formula; symmetry; system; method; remark; result; measured
Ir2ZnAl; P4/mmm; element: Zn; PBEsol, harmonic; -; "lowest optical phonon at Γ (negative if imaginary) by PBEsol 111 cm⁻¹; highest phonon at Γ without the LO shift by PBEsol 369 cm⁻¹; lowest phonon among the waves that double the cell (negative if imaginary) by PBEsol 75 cm⁻¹; most imaginary phonon (negative, or 0 if there is none) by PBEsol 0 cm⁻¹; top of the phonon spectrum by PBEsol 391 cm⁻¹; mean phonon frequency by PBEsol 195 cm⁻¹"; -
cubic potassium iodide; No. 225; -; GGA-PBEsol; -; volume 43.1 Å³ per atom; volume 43.78 Å³/atom (diffraction)
cubic Ra2LiIO6; No. 225; -; r²SCAN; -; "energy to give off O2 2.69 eV per molecule; mass that the first step gives off as O2 9.4 %"; -
β-cristobalite silicon dioxide; No. 122; +0.75% equibiaxial strain in (001); HSE06@PBE; -; computed band gap 7.67 eV; unstrained SiO2 (quartz, P3121): band gap 9.0 eV (approximate)
monoclinic manganese monoxide; No. 14; -; r2SCAN+U; -; density 4.23 g/cm³; MnO (Fm-3m): density 5.4 g/cm³ (298 K)
orthorhombic CNSeCl; No. 62; -; PBE+D3; -; net moment 0.00 μB per atom; -
three-coordinated fluorine in 2.1-nm-thick HfO2 on top of 1.45-nm-thick SiO2 with a dipole potential step of +0.25 V; -; -; VASP (PBEsol, Makov-Payne); -; "binding energy 0.000 eV; log10 of the threshold drift in mV -0.657; log10 of the gate leakage in A/cm² -4.03; log10 of the telegraph noise in µV 1.92"; -
monoclinic germanium phosphide; No. 12; -; r2SCAN+rVV10 with independent particles and G0W0's gap, where absorption reaches 1 per μm; by direct transitions alone, 0.48 eV above the indirect gap; photon energy at which absorption reaches 1 per μm 1.70 eV; -
Cs2TeI6; Fm-3m; -; r²SCAN; -; "density 4.55 g/cm³; energy above competing phases -83 meV/atom; cohesive energy 2.19 eV/atom"; density 4.7 g/cm³ (cubic)
hexagonal CdBa2O2S; No. 186; -; HSE06; -; computed band gap 3.41 eV; -
Ti2CuAl; P4/mmm; -; GGA-PBEsol; -; resistivity at 300 K 28.9 μΩ cm; -
tetragonal lithium carbodiimide; No. 139; -; GGA-PBEsol; -; lowest optical phonon at the zone centre (negative if imaginary) 287.8 cm⁻¹; -